When the Pt-Cu-Al compound Pt4CuAl3 (No. 139) is calculated with r2SCAN, the shear elastic modulus is 88.3 GPa, the Young's modulus (Y) is 232 GPa, the negative ratio of transverse to axial strain is 0.32, the ρ is 13.7 g cm⁻³, the bulk modulus −V(∂P/∂V) is 210 GPa and the AU is 0.39. When RbInTe2 (I4/mcm) is calculated with r2SCAN, the κL along a at 300 K (BTE, r2SCAN) is 0.69 W/(m·K), the BTE-calculated b-direction phonon thermal conductivity κph at 300 K in r2SCAN is 0.69 W/(m·K), the lattice thermal conductivity κL in the c direction at 300 K from the phonon BTE with the r2SCAN functional is 2.09 W/(m·K), the phonon mean free path at 50% cumulative lattice thermal conductivity at 300 K (BTE, r2SCAN) is 11.1 nm, the isotropic average of the lattice thermal conductivity tensor at 300 K without isotopic disorder (phonon Boltzmann equation, r2SCAN meta-GGA) is 1.17 W/(m·K) and the four-phonon contribution to the total scattering rate of heat-carrying phonons at 300 K (BTE, r2SCAN) is 16.5 %. When a S substitutional on Te (S_Te) in chalcopyrite AgInTe2 (1 in 16) is calculated with LDA (remark: doubtful: it includes the strain energy of another functional's geometry), the substitution energy E_sub is -0.68 eV. When Fe6 Ni3 O15 Te1 (No. 146) is calculated with r2SCAN+U, the shear elastic modulus is 87 GPa and the Young's modulus (Y) is 229 GPa. When Hf1 Mn1 O12 S3 (No. 161) is calculated with r2SCAN+U (remark: without LO-TO splitting), the maximum zone-center phonon frequency (no LO-TO splitting) is 1347 cm⁻¹. In the lab, ScAlO3 (Pnma) shows a bulk modulus of 218 GPa (isothermal equation of state from diffraction to 5.2 GPa). When ScAlO3 perovskite (Pnma) is calculated with HSE06+D3, the K0 is 241 GPa. We ran r2SCAN on the Ru-Rh-Ga compound RuRhGa2 (No. 123) and found that its K0 is 221 GPa. When GaAl(H2S)BrCl5·H2O (P1) is calculated with r2SCAN, the average volume per atom is 23.1 Å^3/atom. We ran r2SCAN+rVV10 on I4/m Ba2CaWO6(101) on Pn-3m Cu2O(111) and found that its ideal work of separation is 1.36 J m-2, its shortest interatomic distance across the interface is 1.84 Å and its dipole potential step across the interface is -2.40 eV. When B1 Bi1 Ra1 S4 (No. 12) is calculated with r2SCAN+rVV10, the B-site Vzz is 2.80 ×10²¹ V/m², the boron electric field gradient (EFG) asymmetry parameter is 0.07, the absolute value of the nuclear quadrupole coupling constant of boron is 2.75 MHz and the position of the highest-frequency peak in the boron NQR spectrum is 1.38 MHz. When the tungsten molybdenum oxide WMoO6 (No. 38) is calculated with r2SCAN + spin-orbit coupling, the intrinsic σ/τ at 900 K is 0.00035 ×10¹⁸ per Ω m s. We ran PBEsol on Ac1 Hg1 I1 O6 (No. 149) (+2% biaxial strain in the (10-10) plane) and found that its softest optical mode frequency at q = 0 (negative if unstable) is 15.37 cm⁻¹, its mean clamped-ion dielectric constant is 4.245 and its n_avg (long-wavelength limit, mean over directions) is 2.060.